When GeHfO₄ (space group Cmmm, orthorhombic) is calculated with SevenNet-0 (machine-learned potential), the B0 is 206 GPa. Experiment gives GeHfO4 (I41/a) a bulk modulus of 242 GPa (high-pressure angle-dispersive powder X-ray diffraction). When YTiSbO₆ (space group P312, trigonal) is calculated with r²SCAN, the rms vibrational amplitude of yttrium in the c direction at 298 K is 0.063 Å, the square root of the mean-square displacement (MSD) of Y along an axis normal to c at 298 K is 0.076 Å, the rms vibrational amplitude of titanium in the c direction at 298 K is 0.086 Å, the square root of the mean-square displacement (MSD) of Ti along an axis normal to c at 298 K is 0.062 Å, the rms vibrational amplitude of antimony in the c direction at 298 K is 0.067 Å and the square root of the mean-square displacement (MSD) of Sb along an axis normal to c at 298 K is 0.056 Å. We ran r2SCAN+rVV10 on a cubic GaN(110)/cubic La₂O₃(110) junction and found that its work of interfacial separation is 1.29 J m-2, its shortest interfacial contact distance is 1.89 Å and its interfacial dipole is 2.44 eV. When MnFe₂ (space group Fd3̄m, cubic) (j: 0.6, double counting: fixed, bands: r2scan, kelvin: 600) is calculated with r2SCAN+DMFT at 600 K with J = 0.6 eV and a fixed double counting, the relative change in resistivity for a tenfold reduction in the assumed scattering rate is 9 %, the paramagnetic PF (DMFT, 600 K) is 1.6 μW/(cm K²) and the κe(600 K) from paramagnetic DMFT is 17.3 W/m·K. We ran r2SCAN with HSE06's shift on amorphous 40HfO₂–15.5La₂O₃–31SrO–13.5Al₂O₃ (mol%) (remark: a learned potential made the glass) and found that its theoretical Tauc gap is 5.425 eV and its optical constant n at 633 nm is 1.914. When H in an interstitial position in GeSi₂O₆ (space group C2/c, monoclinic) is calculated with r2SCAN with HSE06 band edges, the (+1/−1) charge transition level above the VBM is 4.53 eV and the (+1/−1) charge transition level below the CBM is 2.10 eV. We ran r2SCAN+U+rVV10 on NiSb2F8·6H2O (space group P21/c) and found that its formation energy relative to the convex hull is 0.0 meV per atom, its volumetric mass density is 3.29 g/cm3 and its formation energy E_f calculated with spin–orbit coupling (SOC) is -1.618 eV per atom. When a PtSi(101)/Lu₂O₃(110) junction is calculated with r2SCAN+rVV10, the shortest interfacial contact distance is 1.68 Å and the interfacial dipole is 2.03 eV. We ran r2SCAN+rVV10 on the 189Os Mössbauer spectrum of Cs₃OsN₃ (space group P6₃/m, hexagonal) and found that its δ(Os) relative to the ¹⁸⁹Ir source is -4.00 mm/s. When ZnCd5Te6 (space group R3) is calculated with PBEsol, the formation energy per atom is -0.38 eV per atom. We ran r²SCAN on BaAgO₂ (space group Cmcm, orthorhombic) and found that its Re εr at 633 nm wavelength is 3.5 and its Im(ε) at 633 nm is 0.91. When ordered Sc₀.₅Al₀.₅N (space group C2/m, monoclinic) is calculated with HSE06, the formation energy per atom is -1.61 eV per atom. When EuHfS3 (space group Pnma) is calculated with r²SCAN, the bulk-to-shear modulus ratio is 1.81, the longitudinal sound velocity vL is 4.64 km s⁻¹, the vt is 2.61 km s⁻¹, the Debye-averaged speed of sound is 2.91 km s⁻¹, the T_Debye is 306 K and the κL,min is 0.69 W/m·K. We ran r²SCAN on ordered HfNiSi₀.₅Ge₁.₅ (space group Amm2, orthorhombic) and found that its formation energy per atom is -0.42 eV per atom. We ran r²SCAN on alpha-BiBO (space group C2, monoclinic) and found that its a is 7.090 Å, its cell parameter along the b axis is 5.077 Å, its c lattice constant is 6.545 Å and its beta is 105.25 deg. As measured, it has a = 7.116, b = 4.993, c = 6.508 Å (monoclinic, crystal structure from earlier work, on the paper's own axes). When V₄C₃ (space group Cmmm, orthorhombic) is calculated with r²SCAN, the V 3d electron count per atom (filled states) is 3.8, the occupied V 3d band centre relative to EF is -3.10 eV, the C 2p electron count per atom (filled states) is 3.3 and the occupied C 2p band centre relative to EF is -4.67 eV.